Calculated properties

In experiments on AlAs (F-43m), the formation enthalpy is -27.8 kcal/mol (298 K). LAK gives zinc blende AlAs (space group F-43m) a formation enthalpy of -0.6 eV per atom. r²SCAN gives CaTl$_{2}$K$_{3}$O$_{6}$ (space group C2/m) a formation enthalpy of -1.5 eV per atom. LDA predicts that VSCl (space group C2/m) (remark: doubtful: it includes the strain energy of another functional's geometry) has a formation enthalpy of -1.3 eV per atom. r²SCAN predicts that GaPdFeMn (space group F-43m) (remark: doubtful) has a formation enthalpy of -0.2 eV per atom. r²SCAN gives SrUS2F (space group P4/nmm) a formation enthalpy of -2.7 eV per atom. HSE gives SnAg$_{8}$ (space group I4/mmm) a formation enthalpy of 0.0 eV per atom. RPA@r²SCAN predicts that TiSrF$_{6}$ (space group R-3m) has a formation enthalpy of -3.8 eV per atom. MACE-MPA-0 (machine-learned potential) gives Ir$_{3}$Mn$_{3}$Mo$_{3}$SiGe$_{2}$ (space group Imm2) a formation enthalpy of -0.3 eV per atom. r²SCAN gives Ni5P (space group C2/m) a formation enthalpy of -0.2 eV per atom. LDA gives calcite-type GaBO$_{3}$ a formation enthalpy of -2.5 eV per atom. r²SCAN+D3(BJ) predicts that In3Al3S2Te4 (space group Cm) has a formation enthalpy of -0.5 eV per atom. Measurements on MnLiO2 (Pmmn) find a formation enthalpy of -839.4 kJ/mol, or -2.175 eV/atom (powder, 300 K). r²SCAN+U gives MnLiO$_{2}$ (space group Pmmn) a formation enthalpy of -2.2 eV per atom.